{"formula": "Sn4PTe2Se", "sg": "P2/m", "xc": "r2SCAN+rVV10", "electrons per atom (filled shells, Sn 5s)": 1.8, "band centre from the Fermi level (filled shells, Sn 5s) [eV]": -6.24, "electrons per atom (filled shells, Sn 5p)": 2.0, "electrons per atom (filled shells, P 3p)": 3.7, "band centre from the Fermi level (filled shells, P 3p) [eV]": -3.10, "electrons per atom (filled shells, Te 5s)": 1.8}
{"formula": "Fe1 La1 Mg1 O6 Sn1", "sg": "Pc", "xc": "r2SCAN+U and HSE06", "highest polar longitudinal frequency [cm-1]": 733}
{"formula": "α-quartz SiO2", "case": "fluorine-on-oxygen substitution complexed with a carbon-on-oxygen substitution (FO–CO)", "xc": "PBE0", "remark": "C_O–F_O(0) has rearranged away from the named sites", "binding energy (positive if they attract) (C_O(-1) + F_O(+1) → C_O–F_O(0)) [eV]": 4.23}
{"formula": "Np1 Pd2 Rb2 Te4", "sg": "C2/m", "xc": "r2SCAN+rVV10", "nearest neighbours (Pd–Te) [Å]": 2.67, "nearest neighbours (Np–Te) [Å]": 3.06, "nearest neighbours (Rb–Te) [Å]": 3.60}
{"formula": "hcp Cd", "sg": "P63/mmc", "case": "at 3 GPa", "xc": "PBEsol", "remark": "doubtful: the k-mesh, or the interpolation on it, may be too coarse", "volume [Å³/atom]": 19.9, "expt.": "Cd (P63/mmc) at ambient pressure: volume = 21.59 Å³/atom (diffraction)"}
{"formula": "Ir3 Nb4 Ru1", "sg": "Pmmm", "xc": "r2SCAN", "volume [Å³/atom]": 15.8}
{"formula": "P-3m1 Pr2O2S(01-11) on Fd-3m Ge(100), fit 2", "xc": "r2SCAN+rVV10 with HSE06 band edges", "remark": "4f levels left out", "valence offset (film less substrate) [eV]": -2.97, "conduction offset (film less substrate) [eV]": 0.235}
{"formula": "SrCa2ZnO4", "sg": "Cmcm", "xc": "r2SCAN", "bulk over shear modulus": 1.81, "longitudinal sound speed [km/s]": 6.52, "transverse sound speed [km/s]": 3.68, "mean sound speed [km/s]": 4.09, "Debye temperature [K]": 504, "minimum lattice thermal conductivity [W/(m K)]": 1.3}
{"formula": "amorphous indium silicon tungsten oxide (In0.83Si0.1W0.07O1.655)", "xc": "r2SCAN+rVV10", "remark": "a learned potential made the glass", "Cahill-Pohl minimum thermal conductivity at 300 K [W/(m K)]": 0.86, "Cahill-Pohl minimum thermal conductivity at high temperature [W/(m K)]": 0.95, "longitudinal speed of sound [km/s]": 4.76, "transverse speed of sound [km/s]": 2.41}
{"formula": "In3 P1 Sb2", "sg": "P3m1", "xc": "TASK", "calculated band gap [eV]": 0.00}
{"formula": "O12 Pa1 S3", "sg": "P6_3/m", "xc": "HSE06", "calculated band gap [eV]": 0.00}
{"formula": "N4 Si1 Sn1 Zn2", "sg": "Pmn2_1", "case": "zinc antisite on the tin site (ZnSn), in equilibrium with the competing phases the host would decompose into", "xc": "r2SCAN with HSE06 band edges", "remark": "further charges may be stable", "formation energy with Fermi level at valence band top (charge -1) [eV]": 3.72, "formation energy with Fermi level at valence band top (charge -2) [eV]": 4.76}
{"formula": "La2PdN2", "sg": "I4/mmm", "xc": "r2SCAN", "elastic constant (C11) [GPa]": 200, "elastic constant (C12) [GPa]": 70.3, "elastic constant (C13) [GPa]": 65.5, "elastic constant (C33) [GPa]": 244, "elastic constant (C44) [GPa]": 34.6, "elastic constant (C66) [GPa]": 61.5}
{"formula": "Au1 In2 Ni2", "sg": "P4/mbm", "case": "(101) surface plane, 12.0 Å slab", "xc": "AM05", "density of states within about 0.2 eV of the Fermi level [states/eV per atom]": 0.615}
{"formula": "monoclinic wolframite-type CuWO4", "xc": "r2SCAN+U", "remark": "without LO-TO splitting", "top optical phonon [cm-1]": 923, "expt.": "CuWO4 (P-1): highest zone-centre phonon = 905.9 cm⁻¹ (single crystal, Raman scattering)"}
{"formula": "Ag1 I3 Mg1", "sg": "P-31m", "xc": "r2SCAN+rVV10", "energy above hull [meV/atom]": 29, "cohesive energy [eV/atom]": 2.68, "density [g/cm³]": 5.07, "formation energy with spin-orbit coupling [eV/atom]": -0.796}
{"formula": "Fe1 Ge4 Ni3 Y2", "sg": "P-4m2", "xc": "r2SCAN", "mean Bader charge (Y) [e]": 1.74, "mean Bader charge (Fe) [e]": 0.14, "mean Bader charge (Ni) [e]": -0.56, "mean Bader charge (Ge) [e]": -0.49}
{"formula": "Au1 Ir1 Mn1 Pt1", "sg": "Pmmm", "xc": "PBEsol+DMFT", "remark": "not the ground state", "largest lasting moment of a d shell in the paramagnet [μB]": 3.837, "largest instantaneous moment of a d shell [μB]": 3.959}
{"formula": "O6 Sc1 Y3", "sg": "R-3", "case": "oxygen monovacancy (VO), 18f site at (0.03, 0.21, 0.4)", "xc": "DD-RSH-CAM", "remark": "further charges may be stable", "emission width at 300 K (hole capture at charge +1) [eV]": 0.63}
{"formula": "B2 Eu1 O6 Zr1", "sg": "R-3", "xc": "r2SCAN", "electron density of states mass [m_e]": 2.0, "effective density of conduction states at 300 K [per cm³]": 7.3e+19, "distance to the next conduction band of its spin [eV]": 0.33, "distance to the conduction bottom of the other spin [eV]": 0.11, "distance to the next valence band of its spin [eV]": 0.00}
{"formula": "Ni3Cu2Ga2", "sg": "C2/m", "xc": "r2SCAN", "resistivity times mean free path along worst axis [×10⁻¹⁶ Ω m²]": 11.8}
{"formula": "Mn1 Rh1 Sn1", "sg": "P6_3/mmc", "case": "(11-24) surface plane", "xc": "r2SCAN", "surface energy [J/m2]": 1.24}
{"formula": "Mg3 Rb2 S4", "sg": "Ibam", "xc": "r2SCAN+rVV10", "field gradient Vzz (Rb) [×10²¹ V/m²]": 1.75, "field gradient's asymmetry (Rb)": 0.85, "quadrupole coupling size (Rb) [MHz]": 5.65, "highest NQR line (Rb) [MHz]": 3.15, "field gradient Vzz (S) [×10²¹ V/m²]": -1.20, "field gradient's asymmetry (S)": 0.39}
{"formula": "C1 Ga2 Mn2 Sc2", "sg": "C2/m", "xc": "r2SCAN", "density of states within about 0.2 eV of the Fermi level [states/eV per atom]": 0.474}
{"formula": "Ag1 La2 S5 Y1", "sg": "Cmc2_1", "xc": "r2SCAN", "rms displacement at 298 K (Y, a) [Å]": 0.090, "rms displacement at 298 K (Y, b) [Å]": 0.086, "rms displacement at 298 K (Y, c) [Å]": 0.085, "rms displacement at 298 K (S, a) [Å]": 0.109, "rms displacement at 298 K (S, b) [Å]": 0.090, "rms displacement at 298 K (S, c) [Å]": 0.097}
{"formula": "C17H15BrN2O3", "sg": "P-1", "xc": "r2SCAN+rVV10", "energy above hull [meV/atom]": 284, "cohesive energy [eV/atom]": 5.01, "density [g/cm³]": 1.61}
{"formula": "Be4 Cd1 Te5", "sg": "I-4", "xc": "QSGW with the vertex", "band gap by QSGW with the vertex [eV]": 3.34, "least direct gap by QSGW with the vertex [eV]": 3.77}
{"formula": "Co4 Ge2 Sc1 Sn4", "sg": "I-42m", "xc": "r2SCAN", "mean spins with what they induce (Co) [μB]": 0.27}
{"formula": "Ba3Sc2O5Te", "sg": "P4/mmm", "xc": "HSE06", "calculated least direct gap [eV]": 2.73}
{"formula": "As1 Ge1 Ru2 Sr1", "sg": "Fmm2", "case": "Fmm2 site ordering", "xc": "vdW-DF3-opt1", "remark": "doubtful: it includes the strain energy of another functional's geometry", "energy of formation [eV/atom]": -0.61}
{"formula": "Ba(SeH)I", "sg": "C2/m", "xc": "r2SCAN+SOC", "valence spin splitting [meV]": 0.00, "valence spin splitting coefficient α [eV Å]": 0.00, "conduction spin splitting [meV]": 0.00, "conduction spin splitting coefficient α [eV Å]": 0.00}
{"formula": "Ga3 Hf1 Ir4 Y2", "sg": "P-4m2", "xc": "r2SCAN", "energy of formation [eV/atom]": -0.85}